Computed values

Crystal	Space group	Case	measured	Theory	Remark	Result
rock-salt SrO	-	-	linear thermal expansion coefficient 13.72 10⁻⁶/K (rock salt, 293 to 593 K, X-ray diffraction), Grüneisen parameter 1.68 (NaCl structure, thermodynamic), heat capacity 44.5 J/(mol K) (298.15 K), standard entropy 54.4 J/(mol K) (298 K)	LDA	-	direction-averaged CLTE at 300 K 11.23 ×10⁻⁶ K⁻¹; mode-averaged Grüneisen parameter at T = 300 K 1.553; heat capacity at constant pressure (300 K) 45.28 J/(mol K); S at 298.15 K 53.04 J/(mol K)
NbV₂B₆	R3̄m, No. 166	-	-	PBEsol	-	direction-averaged CLTE at 300 K 5.663 ×10⁻⁶ K⁻¹; mode-averaged Grüneisen parameter at T = 300 K 1.576; heat capacity at constant pressure (300 K) 142.56 J/(mol K); S at 298.15 K 104.22 J/(mol K)
ZnV₂O₆	P1̄, No. 2	-	-	r2SCAN, quasi-harmonic to first order, at constant pressure, with the electrons' part, if any	-	r2SCAN-calculated heat capacity Cp at 300 K 166.5 J/(mol K)
L12 ScAl₃	Pm3̄m, No. 221	-	linear thermal expansion coefficient 16 10⁻⁶/K (polycrystal, 298 to 1173 K, push-rod dilatometry)	PBEsol	-	direction-averaged CLTE at 300 K 12.46 ×10⁻⁶ K⁻¹; mode-averaged Grüneisen parameter at T = 300 K 1.562; heat capacity at constant pressure (300 K) 91.16 J/(mol K); S at 298.15 K 93.52 J/(mol K)
Na5Mg7Ag2Sb7	Pm	temperature: 300	-	self-consistent phonons (a learned potential corrected by r2SCAN, on DFT's structure as the potential relaxed it when warm)	-	vibrational free energy F_vib at T = 300 K (SCPH, r²SCAN-corrected ML potential) -40.8 meV per atom; SCPH vibrational entropy S_vib at 300 K (r2SCAN-corrected potential) 823 J/(mol K); lowest temperature of dynamical stability from SCPH with an r2SCAN-corrected MLIP 0.0 K; degree of anharmonicity σ at 300 K from SCPH with a machine-learned potential corrected to r2SCAN, neglecting zero-point vibrations 0.29
zinc-blende GaAs	F4̄3m, No. 216	-	linear thermal expansion coefficient 5.8 10⁻⁶/K (undoped), Grüneisen parameter 0.75 (high-temperature value, thermal expansion), heat capacity 46.2 J/(mol K) (298.15 K, evaluated compilation), standard entropy 64.26 J/(mol K) (298 K)	PBEsol	-	direction-averaged CLTE at 300 K 6.129 ×10⁻⁶ K⁻¹; mode-averaged Grüneisen parameter at T = 300 K 0.752; heat capacity at constant pressure (300 K) 46.70 J/(mol K); S at 298.15 K 66.02 J/(mol K)
KNaSi₈	P2/m, No. 10	-	-	a learned potential, harmonic, on a structure that the potential relaxed and DFT didn't	-	first phononic band gap edge ratio from a machine-learned interatomic potential (upper/lower, 1 when there is no gap) 1; zero-point energy from a machine-learned potential 51.9 meV per atom; vibrational contribution to the entropy at T = 298 K (ML potential) 241 J/(mol K)
NaCl-type KH	-	-	linear thermal expansion coefficient 36 10⁻⁶/K (300 to 673 K), heat capacity 37.91 J/(mol K)	PET-OMAD-S (machine-learned potential)	doubtful	direction-averaged CLTE at 300 K 45.07 ×10⁻⁶ K⁻¹; mode-averaged Grüneisen parameter at T = 300 K 1.378; heat capacity at constant pressure (300 K) 39.62 J/(mol K); S at 298.15 K 52.64 J/(mol K)
Ra₂SrBr₆	Immm, No. 71	-	-	PBEsol, harmonic, at constant volume	-	vibrational heat capacity at 298 K from PBEsol harmonic phonon calculations 221.4 J/(mol K)
K₂Se₃	P2₁2₁2, No. 18	-	-	a learned potential, harmonic, at constant volume, on a structure that the potential relaxed and DFT didn't	-	MLIP harmonic C_V(298 K) 120.5 J/(mol K)
CdO	Fm3̄m, No. 225	at 8 gigapascals	CdO (Fm-3m) at ambient pressure: heat capacity 43.4 J/(mol K) (298.15 K, evaluated compilation), standard entropy 54.8 J/(mol K) (298.15 K, evaluated compilation); CdO (NaCl type, Fm-3m): linear thermal expansion coefficient 13.2 10⁻⁶/K (mean coefficient on heating, labelled alpha-1000)	PET-OMAD-S (machine-learned potential)	-	direction-averaged CLTE at 300 K 9.091 ×10⁻⁶ K⁻¹; mode-averaged Grüneisen parameter at T = 300 K 1.662; heat capacity at constant pressure (300 K) 44.40 J/(mol K); S at 298.15 K 54.00 J/(mol K)
L10 AuCu	P4/mmm, No. 123	at 9 gigapascals	AuCu (phase not stated) at ambient pressure: heat capacity 11.9 cal/(mol K) (298.15 K), standard entropy 19.1 cal/(mol K) (298.15 K); AuCu (ordered, face-centred tetragonal, P4/mmm) at ambient pressure: linear thermal expansion coefficient 13.3 10⁻⁶/K (293 K)	PET-OMAD-S (machine-learned potential)	-	lowest ω_opt(Γ) (< 0 if imaginary) 168.5 cm-1; direction-averaged CLTE at 300 K 11.99 ×10⁻⁶ K⁻¹; mode-averaged Grüneisen parameter at T = 300 K 2.477; heat capacity at constant pressure (300 K) 49.06 J/(mol K); S at 298.15 K 75.08 J/(mol K)